First-principles data

NbMn3Rh4 in #123 by r2SCAN → volume per atom 15 A^3/atom
SrPd5Ga2 in #71, biaxially strained by -1.2% in the (100) plane by r2SCAN → volume per atom 18 A^3/atom
RbEuZnS3 in #63 by r2SCAN+rVV10 → volume per atom 26 A^3/atom
nine-layer rhombohedral BaRuO3, -2.4% [11-20] uniaxial strain by HSE06 → volume per atom 13 A^3/atom; vs lab value: unstrained BaRuO3 (R-3m): volume = 13.78 Å³/atom (diffraction)
Pd in #225, biaxially strained by -1.5% in the (111) plane by MEAM (force field) → volume per atom 14 A^3/atom; vs lab value: unstrained Pd (Fm-3m): volume = 14.71 Å³/atom (diffraction)
TaNbIr2 in P4/mmm by r2SCAN → volume per atom 16 A^3/atom
Sr2La2CoFeO8 in #6 by r2SCAN+U → volume per atom 13 A^3/atom
NbTaW4 in #65 by LAK → volume per atom 17 A^3/atom
Sr6Pt2Au in #162 by r2SCAN → volume per atom 39 A^3/atom
V3TaS2Se4Te2 in #156 by rev-vdW-DF2 → volume per atom 21 A^3/atom
PdPtCuSb in #216 by r2SCAN → volume per atom 16 A^3/atom
Rb3LiPtO4 in #15 by r2SCAN → volume per atom 18 A^3/atom
ZnGeCS in #156 by r2SCAN → volume per atom 15 A^3/atom
LiCuGa2Te4 in #121 by r2SCAN → volume per atom 28 A^3/atom
La13Sc3 in #38 by r2SCAN → volume per atom 36 A^3/atom
La3TiSb5 in #193, -1% [11-20] uniaxial strain by PET-OMAD-S (machine-learned potential) → volume per atom 27 A^3/atom
Ru4AlSi3 in #229 by r2SCAN → volume per atom 12 A^3/atom
Fe3CoPtNi5 in Pm by PBEsol → volume per atom 11 A^3/atom
Ti2SiN in #194 by r2SCAN → volume per atom 12 A^3/atom
Sr2CmO4 in #55 by r2SCAN → volume per atom 16 A^3/atom
eulytite (Bi4Si3O12) by SCAN → volume per atom 14 A^3/atom; vs lab value: volume = 14.38 Å³/atom (diffraction)
WCo in #51, biaxially strained by +1.5% in the (001) plane by r2SCAN+rVV10 → volume per atom 13 A^3/atom
Mg4ZrPt5 in #123 by r2SCAN → volume per atom 16 A^3/atom
SrCd2As2 in R-3m by PBEsol → volume per atom 26 A^3/atom